{"compound": "InSe2O5F", "space_group": "C2221", "method": "DFT-r2SCAN", "S_vib at 50 K [J/(mol K)]": 22.5, "S_vib at 100 K [J/(mol K)]": 66.6, "S_vib at 200 K [J/(mol K)]": 146.7, "S_vib at 298 K [J/(mol K)]": 210.6, "S_vib at 600 K [J/(mol K)]": 345.6, "S_vib at 1000 K [J/(mol K)]": 454.5}
{"compound": "PtSb", "space_group": "P21/m", "method": "DFT-r2SCAN", "energy above the convex hull [meV atom⁻¹]": 82, "cohesive energy [eV per atom]": 4.47, "DOS at EF [per eV per atom]": 0.43, "band value of the electronic specific heat coefficient [mJ/(mol K²)]": 2.02, "crystallographic density Dx [g/cc]": 13.15, "formation energy with SOC [eV per atom]": -0.319, "measured": "PtSb (P63/mmc): formation enthalpy = -105 kJ/mol (298.15 K, direct synthesis calorimetry)"}
{"compound": "V2CuAu", "space_group": "P4mm", "method": "DFT-r2SCAN", "energy above the convex hull [meV atom⁻¹]": 77, "cohesive energy [eV per atom]": 4.19, "DOS at EF [per eV per atom]": 0.15, "band value of the electronic specific heat coefficient [mJ/(mol K²)]": 1.40, "crystallographic density Dx [g/cc]": 10.48, "formation energy with SOC [eV per atom]": -0.038}
{"compound": "ruthenium diselenide (RuSe2)", "space_group": "C2/m", "method": "r2SCAN+rVV10", "energy above the convex hull [meV atom⁻¹]": 154, "cohesive energy [eV per atom]": 4.43, "DOS at EF [per eV per atom]": 0.04, "band value of the electronic specific heat coefficient [mJ/(mol K²)]": 0.30, "crystallographic density Dx [g/cc]": 7.18, "measured": "RuSe2 (Pa-3): cohesive energy = 4.59 eV per atom (heats of formation); RuSe2 (pyrite, Pa-3): density = 8.25 g/cm³"}
{"compound": "chalcopyrite magnesium germanium arsenide (MgGeAs2)", "method": "DFT-r2SCAN", "constant-volume heat capacity at 50 K [J/(mol K)]": 26.4, "constant-volume heat capacity at 100 K [J/(mol K)]": 56.4, "constant-volume heat capacity at 200 K [J/(mol K)]": 83.6, "constant-volume heat capacity at 298 K [J/(mol K)]": 92.0, "constant-volume heat capacity at 600 K [J/(mol K)]": 97.6, "constant-volume heat capacity at 1000 K [J/(mol K)]": 99.2}
{"compound": "RbAcPd6O8", "space_group": "Pm-3", "method": "DFT-r2SCAN", "energy above the convex hull [meV atom⁻¹]": 62, "cohesive energy [eV per atom]": 4.35, "DOS at EF [per eV per atom]": 0.16, "band value of the electronic specific heat coefficient [mJ/(mol K²)]": 6.1, "crystallographic density Dx [g/cc]": 8.55, "formation energy with SOC [eV per atom]": -1.126}
{"compound": "LuBiV2O8", "space_group": "I-4m2", "method": "DFT-r2SCAN", "average linear CTE at 300 K [ppm/°C]": 4.963, "α⊥c(300 K) [ppm/°C]": 2.793, "linear thermal expansion coefficient parallel to the c axis at 300 K [ppm/°C]": 9.304, "Grüneisen parameter at 300 K": 0.868, "isobaric heat capacity at 300 K [J/(mol K)]": 227.4, "third-law entropy at 298.15 K [J/(mol K)]": 259.7}
{"compound": "SrMoPO2", "space_group": "P4/mmm", "system": "pressurized to 4 GPa", "method": "PBEsol+DMFT", "Sommerfeld coefficient [mJ/(mol K²)]": 4.600}